With r2SCAN+rVV10, we obtain for SrPbSnF6 (space group Cmcm) a calculated VBM–CBM gap of 3.87 eV.
Calculations on ScZrTiTaO8 (space group I-4) with r2SCANh yield a calculated VBM–CBM gap of 4.02 eV.
Calculations on a (11-20) slab of Cd2AsCl (space group P3m1) (4.4 Å thick film) with PBE+D3 yield a conduction band minimum below the vacuum level of 3.62 eV.
Calculations on LuHfRh2 (space group Fm-3m) with GGA-PBE yield a shear elastic modulus of 24.9 GPa and a Young's modulus E of 71 GPa.
With r²SCAN, we obtain for NbMoN (space group P3m1) a V/N of 13.0 Å^3/atom.
With GGA-PBEsol, we obtain for NiSi3P4 (space group I-42m) (+1% biaxial strain in the (001) plane) a total energy per atom referenced to zero strain of 1.778 meV per atom and a mean in-plane stress σ_∥ (positive = tensile) of 1.672 GPa.
With r2SCAN+rVV10, we obtain for CsBaBi (space group P4/nmm) a formation energy of -0.89 eV atom⁻¹.
Calculations on YBi2O4Cl (space group P4/mmm) with HSE06+D3 yield a calculated VBM–CBM gap of 2.36 eV. When it is measured, the band gap is 2.5 eV (powder, diffuse reflectance).
With PET-OMAD-S (machine-learned potential), we obtain for RhAl (space group R-3m) a Hill-averaged shear modulus G_H of 99.10 GPa, a Young's modulus (Voigt–Reuss–Hill average) of 253.3 GPa, a c11 of 299.4 GPa, a c12 of 135.8 GPa, a c44 of 112.7 GPa and a maximum phonon frequency at Γ (simulation cell) of 313.7 cm^-1.
With rSCAN, we obtain for InAl2P2As (space group P3m1) a direction-averaged hole mass m_h (harmonic mean) of 0.264 m_0.
With r²SCAN, we obtain for LaOs2B2 (space group Fddd) a ρ_calc of 11.68 g/cc, an energy above the convex hull of competing phases of -68 meV per atom, an atomization energy per atom of 7.03 eV atom⁻¹ and a DOS at E_F of 0.31 per eV per atom.
Calculations on CdCl2 (space group R-3m) with vdW-DF3-opt2 yield a V/N of 24.7 Å^3/atom. In the lab, CdCl2 (R-3m) shows a volume of 24.94 Å³/atom (diffraction).